Calculated properties

With DFT-HSE06, we obtain for SrAl2O4 in P21 a calculated least direct gap of 6.04 eV and a calculated band gap with spin-orbit coupling of 5.95 eV. In experiments on SrAl2O4 (P21), the band gap is 6.5 eV and the optical gap is 6.5 eV (onset of fundamental absorption in VUV spectra).